First-principles data

According to r2SCAN, Rh6Ga5 (Immm) has an energy above the convex hull of 8 meV/atom, a cohesive energy of 4.91 eV per atom, a density of states at the Fermi level of 0.29 per eV per atom, an unrenormalized Sommerfeld coefficient γ_0 of 7.6 mJ/(mol K²) and a density of 10.31 g/cm3. According to r2SCAN, YPdPtAu (Pmmm) has an energy above the convex hull of 0.0 meV/atom, a cohesive energy of 5.26 eV per atom, a density of states at the Fermi level of 0.17 per eV per atom, an unrenormalized Sommerfeld coefficient γ_0 of 1.56 mJ/(mol K²), a density of 13.7 g/cm3 and an E_form (SOC) of -0.917 eV per atom. According to r2SCAN, WFe2Pt (I-4m2) has an energy above the convex hull of 166 meV/atom, a cohesive energy of 5.77 eV per atom, a density of states at the Fermi level of 0.57 per eV per atom, an unrenormalized Sommerfeld coefficient γ_0 of 5.40 mJ/(mol K²), a density of 15.1 g/cm3 and an E_form (SOC) of -0.018 eV per atom. According to r2SCAN, Ba3PdSn3 (C2/m) has an energy above the convex hull of 70 meV/atom, a cohesive energy of 3.63 eV per atom, a density of states at the Fermi level of 0.26 per eV per atom, an unrenormalized Sommerfeld coefficient γ_0 of 4.27 mJ/(mol K²), a density of 5.92 g/cm3 and an E_form (SOC) of -0.770 eV per atom. At the r2SCAN level, SrNiIrAs2 (I-4m2) shows an energy above the convex hull of 67 meV/atom, a cohesive energy of 4.53 eV per atom, a density of states at the Fermi level of 0.56 per eV per atom, an unrenormalized Sommerfeld coefficient γ_0 of 6.65 mJ/(mol K²), a density of 8.36 g/cm3 and an E_form (SOC) of -0.659 eV per atom. According to r²SCAN+rVV10, Tl4AgPu3S8 (R-3m) has an energy above the convex hull of 41 meV/atom, a cohesive energy of 4.21 eV per atom, a density of states at the Fermi level of 0.56 per eV per atom, an unrenormalized Sommerfeld coefficient γ_0 of 21.1 mJ/(mol K²), a density of 7.77 g/cm3 and an E_form (SOC) of -1.158 eV per atom. According to r2SCAN, LaNiIrAl5 (Imm2) has an energy above the convex hull of 36 meV/atom, a cohesive energy of 4.96 eV per atom, a density of states at the Fermi level of 0.31 per eV per atom, an unrenormalized Sommerfeld coefficient γ_0 of 5.92 mJ/(mol K²), a density of 6.12 g/cm3 and an E_form (SOC) of -0.746 eV per atom. According to r²SCAN+rVV10, Sn3Te4 (R-3m) has an energy above the convex hull of 0.0 meV/atom, a cohesive energy of 3.17 eV per atom, a density of states at the Fermi level of 0.56 per eV per atom, an unrenormalized Sommerfeld coefficient γ_0 of 9.17 mJ/(mol K²), a density of 6.44 g/cm3 and an E_form (SOC) of -0.246 eV per atom. According to r2SCAN, YRhAgAu (Pmmm) has an energy above the convex hull of 58 meV/atom, a cohesive energy of 4.54 eV per atom, a density of states at the Fermi level of 0.11 per eV per atom, an unrenormalized Sommerfeld coefficient γ_0 of 1.04 mJ/(mol K²), a density of 11.36 g/cm3 and an E_form (SOC) of -0.586 eV per atom. According to r2SCAN, LaNiPtZn (R3m) has an energy above the convex hull of 75 meV/atom, a cohesive energy of 4.62 eV per atom, a density of states at the Fermi level of 0.46 per eV per atom, an unrenormalized Sommerfeld coefficient γ_0 of 4.40 mJ/(mol K²), a density of 9.73 g/cm3 and an E_form (SOC) of -0.674 eV per atom. According to r2SCAN, La2Co2Ge2N (C2/m) has an energy above the convex hull of 58 meV/atom, a cohesive energy of 5.03 eV per atom, a density of states at the Fermi level of 0.42 per eV per atom, an unrenormalized Sommerfeld coefficient γ_0 of 6.86 mJ/(mol K²) and a density of 7.25 g/cm3. At the r2SCAN level, Ca2ScRh4Sb3 (P-4m2) shows an energy above the convex hull of 50 meV/atom, a cohesive energy of 4.63 eV per atom, a density of states at the Fermi level of 0.54 per eV per atom, an unrenormalized Sommerfeld coefficient γ_0 of 12.8 mJ/(mol K²), a density of 7.19 g/cm3 and an E_form (SOC) of -0.862 eV per atom. At the r2SCAN level, Ti3Pd4As4 (Pm) shows an energy above the convex hull of 2 meV/atom, a cohesive energy of 4.55 eV per atom, a density of states at the Fermi level of 0.19 per eV per atom, an unrenormalized Sommerfeld coefficient γ_0 of 5.0 mJ/(mol K²) and a density of 7.86 g/cm3. In the lab, Mn3Si (Fm-3m) shows a Sommerfeld coefficient of 68.8 mJ/(mol K²) (roughly, at low temperatures, from the heat capacity, on a polycrystal). In the lab, Mn3Si (β) shows a density of 6.6 g/cm³ (phase stable above 600°, X-ray). At the r2SCAN level, Mn3Si (Pmmn) shows an energy above the convex hull of 53 meV/atom, a cohesive energy of 3.82 eV per atom, a density of states at the Fermi level of 0.49 per eV per atom, an unrenormalized Sommerfeld coefficient γ_0 of 4.56 mJ/(mol K²) and a density of 6.43 g/cm3. At the r2SCAN level, CaCrNiP2 (I-4m2) shows an energy above the convex hull of 34 meV/atom, a cohesive energy of 4.25 eV per atom, a density of states at the Fermi level of 0.25 per eV per atom, an unrenormalized Sommerfeld coefficient γ_0 of 2.95 mJ/(mol K²) and a density of 4.32 g/cm3. According to r2SCAN, Zr2Rh5Ir (Pbam) has an energy above the convex hull of 0.0 meV/atom, a cohesive energy of 6.47 eV per atom, a density of states at the Fermi level of 0.78 per eV per atom, an unrenormalized Sommerfeld coefficient γ_0 of 14.64 mJ/(mol K²), a density of 12.12 g/cm3 and an E_form (SOC) of -0.750 eV per atom.